Computed values

Q: What does HSE give for In3SbS6 [P21/m]?
A: The theoretical bandgap is 2.28 eV.

Q: What does r²SCAN give for MgIn3Ga3 [R-3, rhombohedral]?
A: The interband imaginary permittivity ε″ at 0.5 eV is 266, the interband imaginary permittivity ε″ at 0.75 eV is 157, the interband imaginary permittivity ε″ at 1 eV is 82, the interband imaginary permittivity ε″ at 1.25 eV is 53, the interband imaginary permittivity ε″ at 1.5 eV is 37 and the interband imaginary permittivity ε″ at 2 eV is 18.

Task: estimate the r²SCAN+rVV10 result for Bi3TeSe3 [P21/m, monoclinic].
Answer: theoretical electronic band gap Eg with SOC included 0.00 eV

Q: What does MACE-MPA-0 (machine-learned potential) give for Sc2TaNbO8 [P2]?
A: The bulk modulus is 162 GPa.

Task: estimate the r²SCAN result for LaY3Ga4 [P4/mmm, tetragonal].
Answer: intensity reflection coefficient at 450 nm 65 %, intensity reflection coefficient at 550 nm 63 %, intensity reflection coefficient at 633 nm 62 % and intensity reflection coefficient at 650 nm 62 %

Task: estimate the r²SCAN result for La2Pd3Ag6 [P-62m, hexagonal].
Answer: magnitude of e²qQ/h at the Pd site 191 MHz and highest Pd NQR frequency 55.9 MHz

Task: estimate the r²SCAN result for FeAsTe [P21/c].
Answer: bulk modulus 118 GPa

Q: What does r²SCAN give for Y4PSeS2 [P2/m, monoclinic]?
A: The centroid of the occupied S 3p PDOS (EF = 0) is -5.44 eV.

Task: estimate the r²SCAN result for SrBi2PtO6 [R3, rhombohedral].
Answer: me* (∥ ab) 0.90 m_e and effective electron mass in the c direction 1.1 m_e

Experiment gives TiNiSn (F-43m) a bulk modulus of 124.9 GPa.
Task: estimate the r²SCAN result for half-Heusler TiNiSn.
Answer: bulk modulus 137 GPa

Task: estimate the r²SCAN result for Y4MgIn3 [I4/mmm, tetragonal].
Answer: ρ × λ (worst axis) 29.4 ×10⁻¹⁶ Ω m²

Task: estimate the r²SCAN+rVV10 result for C13H9BF2N2S [Cc].
Answer: bulk modulus 11 GPa

Task: estimate the r²SCAN result for BaCa2Y6O12 [P-6, hexagonal] (remark: signs depend on the cell's orientation).
Answer: ionic part of the EO coefficient r11 -0.08 pm/V and ionic part of the EO coefficient r22 0.00 pm/V

Task: estimate the HSE result for Be2CdZn2S5 [R3m, rhombohedral].
Answer: theoretical direct gap Eg,dir 3.222 eV

Q: What does HSEsol give for the (311) face of L12 Pt3Ag [Pm-3m, cubic] (3.6 Å slab)?
A: The work function Φ is 5.09 eV.

Q: What does r²SCAN give for YScSi2O7 [C2]?
A: The energy above the ground-state hull is 0.0 meV/atom, the cohesive energy (E_coh) is 6.87 eV/atom and the density ρ is 3.75 g/cm³.

Task: estimate the r²SCAN result for TiRuGe [P-62m] (remark: metallic, and in good metals electrons carry most of the heat).
Answer: ratio of bulk to shear moduli (K/G) 2.42, speed of longitudinal sound waves 6.16 km/s, transverse elastic wave velocity vt 3.18 km/s, mean sound speed 3.56 km/s, Debye temperature (ΘD) 430 K and κL,min 1.1 W/(m·K)

Q: What does r²SCAN+U give for SrFeF5 [C2/c, monoclinic]?
A: The vibrational free energy at 50 K is 46 meV/atom, the vibrational free energy at 100 K is 43 meV/atom, the vibrational free energy at 200 K is 28 meV/atom, the vibrational free energy at 298 K is 4 meV/atom, the vibrational free energy at 600 K is -109 meV/atom and the vibrational free energy at 1000 K is -317 meV/atom.

Task: estimate the r²SCAN result for Na2CoTe2F [P-3m1].
Answer: plasma energy ħω_p 0.88 eV, root-mean-square Fermi velocity 1.89 ×10⁵ m/s, λ × ρ0 129 ×10⁻¹⁶ Ω m², lowest free-carrier plasma energy 0.02 eV, maximum plasma energy ħω_p 1.08 eV and best-axis ρλ 86.3 ×10⁻¹⁶ Ω m²

Q: What does r²SCAN give for Hf6GeSb2 [P-62m, hexagonal]?
A: The plasma energy ħω_p is 1.79 eV, the root-mean-square Fermi velocity is 3.02 ×10⁵ m/s, the λ × ρ0 is 49.6 ×10⁻¹⁶ Ω m², the lowest free-carrier plasma energy is 1.75 eV, the maximum plasma energy ħω_p is 1.88 eV and the best-axis ρλ is 47.7 ×10⁻¹⁶ Ω m².

Task: estimate the r²SCAN+rVV10 result for Si3H2 glass (density 2.170 g/cm³) (remark: a learned potential made the glass; this method failed its lab check; its conductivities tend to be low).
Answer: thermal conductivity (Allen-Feldman, 300 K) 0.590 W/(m·K) and thermal diffusivity κ/(ρc) at 300 K 0.308 mm²/s

Q: What does r²SCAN+rVV10 give for Cs3Na2I3Br2 [I4/mmm]?
A: The theoretical smallest same-k valence-to-conduction gap with SOC is 3.87 eV.

Task: estimate the r²SCAN result for Li2VF6 [P-31m, trigonal].
Answer: total magnetic moment per atom 0.11 μB per atom

Task: estimate the AK13 result for Be2Cd2Se3S [Cm, monoclinic] (in the Be2Zn2Se3S lattice).
Answer: theoretical bandgap 3.40 eV